[r²SCAN+rVV10] (11-2) Cu2TeSe2 surface [C2/m, no. 12]: work function = 4.9 eV
[DFT (r2SCAN)] HfPdAgZn [F-43m, no. 216]: plasma frequency = 5.01 eV, rms band velocity at the Fermi level = 5.36 ×10⁵ m/s, resistivity–mean free path product (ρλ) = 11.1 ×10⁻¹⁶ Ω m²
[r²SCAN+U] SrFe3O(PO4)3 [P21/m, no. 11]: slope of ω(P) for the highest-energy phonon = 3.4 cm-1/GPa, mode Grüneisen parameter γ(ω_max) = 0.25, lowest Grüneisen parameter among modes from 50 cm-1 upward = -4.7, bulk modulus B = 88 GPa
[r²SCAN+rVV10] C5H6O4Zn [P2/c, no. 13]: cell volume per atom = 9 Å³ per atom; vs experiment: volume = 9.66 Å³/atom (293 K, diffraction)
[DFT (r2SCAN)] CeCoSnH2 [P63/mmc, no. 194]: shortest Co–H bond length = 1.58 Å, shortest Co–Sn bond length = 2.51 Å, shortest Ce–H bond length = 2.58 Å
[DFT-PBEsol] KTlSn2Br6 [R3, no. 146]: bulk elastic modulus = 19 GPa
[HISS+SOC] (0001) SrCa8Bi6 surface [R-3, no. 148], 14.5 Å slab: calculated minimum direct band gap = 1.444 eV
[DFT (r2SCAN)] Tl3LaO6 [P21/m, no. 11]: me* (14° from [10−1]) = 0.17 m_0, electron effective mass me* along the b direction = 0.20 m_0, me* (14° from [101]) = 0.23 m_0